First-principles data

* CaTi2IrO8 (Cmmm): DFT-r2SCAN computed least direct gap 0.23 eV, computed band gap with spin-orbit coupling 0.11 eV
* monoclinic strontium chromium oxide Sr2CrO4 (P2_1/c, no. 14): DFT-HSE06 computed least direct gap 3.69 eV [experiment: Sr2CrO4 (I4/mmm): band gap = 0.3 eV (film, in-plane optical conductivity)]
* CdRh2S4 (Fd-3m): DFT-HSE06 computed least direct gap 2.12 eV, computed band gap with spin-orbit coupling 1.94 eV
* orthorhombic cesium thallium phosphide Cs2TlP (Imm2, no. 44): DFT-HSE06 computed least direct gap 1.07 eV, computed band gap with spin-orbit coupling 0.90 eV, computed least direct gap with spin-orbit coupling 1.09 eV